{"formula": "Cs2PoBr6", "sg": "Fm-3m", "xc": "DD-PBE0", "calculated smallest direct gap [eV]": 4.394}
{"formula": "AgNCO", "sg": "#11", "case": "1.5 GPa", "xc": "GLLB-SC", "calculated smallest direct gap [eV]": 4.923}
{"formula": "Al3VO7", "sg": "R3m", "xc": "r²SCAN50", "calculated smallest direct gap [eV]": 8.533}
{"formula": "Na2SnBr4", "sg": "#65", "xc": "MS2", "calculated smallest direct gap [eV]": 3.019}
{"formula": "K2CdSiTe4", "sg": "#121", "case": "+3% equibiaxial strain in (110), other strain components zero", "xc": "r2SCAN", "calculated smallest direct gap [eV]": 1.520}
{"formula": "CuC2N3", "sg": "Cmcm", "case": "-1% biaxial strain in the (001) plane", "xc": "B3LYP", "calculated smallest direct gap [eV]": 4.399}
{"formula": "Tl3VSe4", "sg": "I-43m", "case": "+1.5% biaxial strain in the (111) plane", "xc": "LDA", "calculated smallest direct gap [eV]": 1.511}
{"formula": "BaP3", "sg": "C2/m", "xc": "sX-LDA", "calculated smallest direct gap [eV]": 1.018}
{"formula": "BaZrN2", "sg": "#129", "case": "4 GPa", "xc": "HSE06", "calculated smallest direct gap [eV]": 2.022, "experiment": "BaZrN2 (P4/nmm) at ambient pressure: smallest direct gap 1.99 eV (298 K, diffuse reflectance)"}
{"formula": "Zn2AlNO2", "sg": "#36", "xc": "HSE06", "calculated smallest direct gap [eV]": 3.314}
{"formula": "β-ZrMo2O8", "case": "uniaxially strained by -2% along [100]", "xc": "GW (G0W0@r²SCAN)", "calculated smallest direct gap [eV]": 4.716}
{"formula": "Mg3HgS4", "sg": "#215", "case": "4 GPa", "xc": "LDA", "calculated smallest direct gap [eV]": 1.948}
{"formula": "AgCd2GaTe4", "sg": "#121", "xc": "RS-DDH", "calculated smallest direct gap [eV]": 1.089}
{"formula": "Hg7S3SeTe3", "sg": "#160", "case": "in the Cd7S3SeTe3 lattice", "xc": "r²SCAN0+SOC", "remark": "doubtful: the k-mesh, or the interpolation on it, may be too coarse", "calculated smallest direct gap [eV]": 0.407}
{"formula": "MoWO6", "sg": "#99", "case": "uniaxially strained by -2.4% along [110]", "xc": "GW (G0W0@PBE)", "calculated smallest direct gap [eV]": 0.948}
{"formula": "MgCdS2", "sg": "R-3m", "xc": "PBEsol", "calculated smallest direct gap [eV]": 1.606}